orthorhombic cadmium titanium oxide CdTiO3 [Pnma] by HSE06 hybrid DFT => calculated bandgap energy 3.7 eV [lab value: band gap 2.8 eV (powder, diffuse reflectance)]
hexagonal sodium beryllium arsenide NaBeAs [P6_3/mmc] by DD-r²SCANH => calculated bandgap energy 2.3 eV
chalcopyrite CuAlS2 [I-42d], +2% isotropic strain within the (110) plane by GLLB-SC => calculated bandgap energy 3.7 eV [lab value: unstrained CuAlS2 (I-42d): band gap 3.5 eV (optical absorption and thermoreflectance)]
trigonal strontium lanthanum selenide SrLa2Se3 [P-3m1] by HSE06 hybrid DFT => calculated bandgap energy 0.0 eV
trigonal sodium lithium neptunium fluoride NaLiNpF6 [P-31c] by HSE06 hybrid DFT => calculated bandgap energy 4.2 eV
Ca3Co2Ga3 [C2/m] by r2SCAN meta-GGA => calculated bandgap energy 0.0 eV
monoclinic Ca2CrSbO6 [P2_1/c] by r²SCAN+U => calculated bandgap energy 2.3 eV
Sc4Co2RhZn [R-3m] by r2SCAN meta-GGA => calculated bandgap energy 0.0 eV
WTiMo2Te8 [Pmm2], at 1.5 GPa by mBEEF => calculated bandgap energy 0.0 eV
Ru7Rh2Ni [P3m1] by HSE06 hybrid DFT => calculated bandgap energy 0.0 eV
orthorhombic BaLaAuTeS2 [Cmcm] by HSE06 hybrid DFT => calculated bandgap energy 1.7 eV
rhombohedral yttrium tungsten oxide Y6WO12 [R-3] by HSE06 hybrid DFT => calculated bandgap energy 4.6 eV
Rb3KI4 [Cmmm], -2% biaxial strain in the (001) plane by r²SCANh => calculated bandgap energy 5.0 eV
tetragonal potassium cobalt sulfide KCo2S2 [I4/mmm] by HSE06 hybrid DFT => calculated bandgap energy 0.0 eV
monoclinic C8H10N4OS2 [P2_1] by HSE06 hybrid DFT => calculated bandgap energy 2.4 eV
hexagonal Y2O2S [P6_3/mmc] by HSE06 hybrid DFT => calculated bandgap energy 4.0 eV [lab value: Y2O2S (P-3m1): band gap 4.7 eV]
rhombohedral cesium zirconium fluoride CsZr3F13 [R-3m] by HSE06 hybrid DFT => calculated bandgap energy 8.0 eV
triclinic silver bismuth chloride AgBi2Cl8 [P-1] by r²SCAN+rVV10 => calculated bandgap energy 0.7 eV
trigonal WMoTe3Se [P3m1] by HSE06 hybrid DFT => calculated bandgap energy 0.4 eV
orthorhombic Mg2GaPN4 [Pmn2_1] by HSE06 hybrid DFT => calculated bandgap energy 4.1 eV
PbAl2O(BO3)2 [R32] by r2SCAN meta-GGA => calculated bandgap energy 5.0 eV
K2NaAlBi2 [Ibam] by r²SCAN+rVV10 => calculated bandgap energy 1.0 eV
orthorhombic HfZrCo2Zn2 intermetallic [Amm2], shear strain of +4.5% between the [010] and [100] directions by rMS-RPBEl => calculated bandgap energy 0.0 eV
rhombohedral indium gallium antimonide InGa3Sb4 [R3m] by PBEsol+D3(BJ) => calculated bandgap energy 0.0 eV [lab value: Ga0.75In0.25Sb (alloy, F-43m): band gap 0.5 eV (polycrystal, 300 K, electrical and optical)]
orthorhombic Ag5PSe4Br2 [Amm2] by HSE06 hybrid DFT => calculated bandgap energy 1.9 eV
SrMg2PAs [P3m1], on the lattice of CaMg2PAs by M08-HX => calculated bandgap energy 3.7 eV
tetragonal B4P3As [I-42m], uniaxial strain ε = -1% along [001] by GFN1-xTB (tight binding) => calculated bandgap energy 1.7 eV
rhombohedral gold tin antimonide Au2SnSb [R3m] by HISS+SOC => calculated bandgap energy 0.0 eV
orthorhombic Al2Ga2P2AsSb [Pmm2] by HISS => calculated bandgap energy 1.5 eV
orthorhombic europium indium chloride EuInCl3 [Cmcm] by r²SCAN+rVV10 => calculated bandgap energy 0.4 eV
orthorhombic TiBN2 [Amm2] by r2SCAN meta-GGA => calculated bandgap energy 0.0 eV
trigonal barium lutetium palladium phosphide BaLuPd2P2 [P-3m1], using the BaLaPd2P2 cell parameters by HSE06 hybrid DFT => calculated bandgap energy 0.0 eV